Computed values

Task: estimate the Stillinger-Weber (force field) result for tiemannite (mercury selenide) (-1.5% uniaxial strain along [111]) (remark: without LO-TO splitting).
Answer: maximum zone-center phonon frequency (no LO-TO splitting) 218 cm-1
In experiments on unstrained HgSe (F-43m), the highest zone-centre phonon is 132 cm⁻¹ (far-infrared reflectivity).

Q: What does r2SCAN+rVV10 give for Fm-3m NiSi<sub>2</sub>(110) deposited on Fm-3m LiI(110) (remark: this method failed a lab check: work of separation)?
A: The separation work is 0.337 J/m².

Task: estimate the r2SCAN result for hexagonal InAuZr4N2 (space group P-6m2, no. 187).
Answer: worst-axis ρ<sub>0λ</sub> 39.4 ×10⁻¹⁶ Ω m²

Task: estimate the HSE06 + SOC result for In<sub>3</sub>AsSe<sub>3</sub> (space group Pmn2<sub>1</sub>).
Answer: intrinsic thermopower at 600 K -636 μV/K and intrinsic thermopower at 900 K -435 μV/K

Task: estimate the r2SCAN result for SrIrZn<sub>3</sub> (space group P4/nmm).
Answer: modulus of elasticity in shear 24.9 GPa, Young modulus 66.5 GPa, Poisson's ratio ν 0.34, density 7.63 g/cm³, K 63.2 GPa and elastic anisotropy index Aᵁ 2.9

Task: estimate the r2SCAN+SOC result for TiRhPtZn(100) surface (space group I-4m2) (10.0 Å film).
Answer: calculated band-gap energy 0.00 eV

Task: estimate the r2SCAN+rVV10 shifted to the HSE06 gap result for C<sub>9</sub>H<sub>21</sub>AuBr<sub>5</sub>P (space group Cc).
Answer: calculated blueshift of the absorption onset from the bandgap 0.02 eV, threshold energy for direct absorption of 10 per micrometer 3.29 eV, absorption coefficient at 589 nm from direct transitions 0.00 per μm and maximum theoretical PV efficiency for a 0.5-micrometer-thick absorber (direct absorption only) 7.7 %

Q: What does r2SCAN give for BaSr5Ca2 (space group Pbam)?
A: The bulk modulus K is 12 GPa.

Q: What does r2SCAN with HSE06 band edges give for the YTe/CdTe(001) contact (remark: this method failed its lab check)?
A: The electron injection barrier is 0.10 eV and the hole injection barrier is 1.14 eV.

Q: What does PBEsol give for EuIr2 (space group Fd-3m)?
A: The minority-spin electron-phonon coupling constant λ is 0.56 and the spin-resolved λ<sub>tr</sub> for the minority channel is 0.59.

Q: What does PBEsol give for BaIr<sub>2</sub>Cu (space group R3m)?
A: The lowest zone-center optical phonon frequency (negative if imaginary) is 49.09 cm-1.

Q: What does r2SCAN give for Ag2Au2Sn (space group P3m1)?
A: The formation energy per atom is 0.07 eV per atom.

Task: estimate the PBEsol result for PdPt<sub>5</sub>CoAl<sub>2</sub> (space group Fmm2).
Answer: DOS within ~0.4 eV of E<sub>F</sub> 0.749 states/eV per atom, DOS spin polarization near E<sub>F</sub> -38.41 %, largest on-site spin moment 1.521 μ_B and mixing energy relative to Pd<sub>6</sub>CoAl<sub>2</sub> and Pt<sub>6</sub>CoAl<sub>2</sub> in the Fmmm structure 1.223 meV atom⁻¹

Q: What does r2SCAN with HSE06 band edges give for a vacancy on the selenium sublattice in Mg<sub>6</sub>Se<sub>5</sub>S (space group C2/m) (site 4g at 0 0.33 0, in the growth that favours it most) (remark: further charges may be stable)?
A: The defect formation energy at the valence band maximum (q = +2) is -2.83 eV, the defect formation energy at the valence band maximum (q = +1) is -0.70 eV and the defect formation energy at the valence band maximum (q = 0) is 1.61 eV.

Task: estimate the r2SCAN+U result for Li<sub>4</sub>SnVO<sub>6</sub> (space group C2).
Answer: V–O nearest-neighbor distance 1.88 Å, Li–O nearest-neighbor distance 2.03 Å and Sn–O nearest-neighbor distance 2.03 Å

Task: estimate the r2SCAN result for Ta2Fe4GaAl (space group P4/mmm).
Answer: density 11.24 g/cm³, E<sub>compound</sub> − E<sub>competing</sub> phases 31 meV atom⁻¹ and crystal binding energy relative to isolated atoms 5.34 eV per atom

Task: estimate the r2SCAN+U result for Hg<sub>2</sub>Mn<sub>3</sub>O<sub>8</sub> (space group C2/m) (at 300 K).
Answer: phonon thermal conductivity along the a axis 4.7 W m⁻¹ K⁻¹, lattice thermal conductivity along the b axis 4.8 W m⁻¹ K⁻¹ and κ<sub>L</sub> along c 7.1 W m⁻¹ K⁻¹

Q: What does r2SCAN give for Ba<sub>3</sub>P<sub>4</sub>O<sub>13</sub> (barium tetraphosphate) (space group P-1) (at 300 K)?
A: The lattice thermal conductivity along the b axis within a single 100 nm grain is 0.79 W m⁻¹ K⁻¹.

Q: What does r2SCAN give for Cs<sub>2</sub>InScS<sub>4</sub> (space group P-3m1)?
A: The formation energy per atom is -1.55 eV per atom.

Task: estimate the r2SCAN+U+rVV10 result for V<sub>2</sub>O<sub>3</sub>(OH)<sub>2</sub> (space group C2/m).
Answer: Curie point T<sub>c</sub> 42 K, mean-field ordering temperature 75 K, Curie–Weiss temperature 75 K, width of the magnon spectrum 70 meV, spin wave stiffness parameter D<sub>sw</sub> 46 meV Å² and exchange stiffness 0.43 pJ/m

Q: What does r2SCAN+rVV10 shifted to the HSE06 gap give for Ba<sub>2</sub>ZnAsN (space group P2<sub>1</sub>/m)?
A: The long-wavelength refractive index is 2.81, the clamped-ion dielectric permittivity ε(∞) is 7.89, the real part of the complex refractive index at 589 nm is 3.74, the Δn (long-wavelength limit) is 0.439, the birefringence at 589 nm is 0.868 and the threshold energy for direct absorption of 1 per micrometer is 1.67 eV.

Task: estimate the r2SCAN with HSE06 band edges result for iron replacing cadmium in CdBe<sub>2</sub>Se<sub>3</sub> (space group Fdd2).
Answer: (+/0) defect level above the top of the valence band 0.71 eV, (+/0) defect level below the bottom of the conduction band 2.63 eV, (0/-) defect level above the top of the valence band 2.52 eV and (0/-) defect level below the bottom of the conduction band 0.83 eV

Task: estimate the HSE06 result for manganese replacing aluminum in wurtzite aluminum nitride.
Answer: M<sub>tot</sub> (q = +2) 2 μ_B, M<sub>tot</sub> (q = +1) 3 μ_B, M<sub>tot</sub> (q = 0) 4 μ_B and M<sub>tot</sub> (q = -1) 5 μ_B

Q: What does HSE06 give for a native oxygen interstitial in amorphous Nb<sub>2</sub>O<sub>5</sub> (mean over sites) (remark: this method failed its lab check; a learned potential made the glass)?
A: The (0/2-) defect level above the top of the valence band is 2.02 eV and the (0/2-) defect level below the bottom of the conduction band is 2.29 eV.

Q: What does r2SCAN+rVV10 give for Zn<sub>3</sub>TeSe<sub>2</sub> (space group I-4m2)?
A: The bulk modulus K is 62 GPa.

Q: What does PBEsol give for PtZr<sub>3</sub>S<sub>6</sub>Se<sub>2</sub> (space group R-3m) (+1.6% uniaxial strain along [0001], other dimensions held)?
A: The strain energy E<sub>s</sub> is 1.229 meV atom⁻¹ and the σ (uniaxial, tension positive) is 1.182 GPa.

Task: estimate the r2SCAN+U result for Rb<sub>2</sub>MgNiF<sub>6</sub> (space group P4/mmm).
Answer: m*<sub>DOS</sub> (electrons) 23 mₑ, conduction-band effective DOS at 300 K 2.8e+21 cm^-3, energy separation to the next conduction band of the same spin 0.00 eV, hole effective mass m<sub>h</sub>* 18 mₑ, valence band DOS mass 20 mₑ and effective valence band density of states (300 K) 2.3e+21 cm^-3

Q: What does r2SCAN give for Gd2S3-type yttria?
A: The average Y vibrational frequency ω<sub>av</sub> is 194 cm-1 and the average O vibrational frequency ω<sub>av</sub> is 388 cm-1.

Task: estimate the r2SCAN result for Mg<sub>2</sub>RhCu<sub>3</sub> (space group R-3m).
Answer: absorptive part of the interband relative permittivity at 0.5 eV 54, absorptive part of the interband relative permittivity at 0.75 eV 36, absorptive part of the interband relative permittivity at 1 eV 27, absorptive part of the interband relative permittivity at 1.25 eV 37, absorptive part of the interband relative permittivity at 1.5 eV 33 and absorptive part of the interband relative permittivity at 2 eV 23

Task: estimate the r2SCAN with HSE06 band edges result for lithium replacing zinc in ordered Cd<sub>0.5</sub>Zn<sub>0.5</sub>GeP<sub>2</sub> (space group I-4) (in the growth that favours it most).
Answer: formation energy with the Fermi level at midgap 0.18 eV

Task: estimate the r2SCAN with HSE06 band edges result for a native yttrium interstitial in Y<sub>3</sub>AlO<sub>6</sub> (space group Cmc2<sub>1</sub>).
Answer: (3+/2+) defect level above the top of the valence band 4.37 eV, (3+/2+) defect level below the bottom of the conduction band 1.71 eV, (2+/+) defect level above the top of the valence band 4.76 eV, (2+/+) defect level below the bottom of the conduction band 1.31 eV, (+/0) defect level above the top of the valence band 5.12 eV and (+/0) defect level below the bottom of the conduction band 0.95 eV

Q: What does r2SCAN give for Nb<sub>4</sub>V<sub>2</sub>Mo<sub>3</sub> (space group P-3m1)?
A: The mean Bader effective charge Q<sub>B</sub> of Nb is 0.31 e, the mean Bader effective charge Q<sub>B</sub> of V is 0.40 e and the mean Bader effective charge Q<sub>B</sub> of Mo is -0.68 e.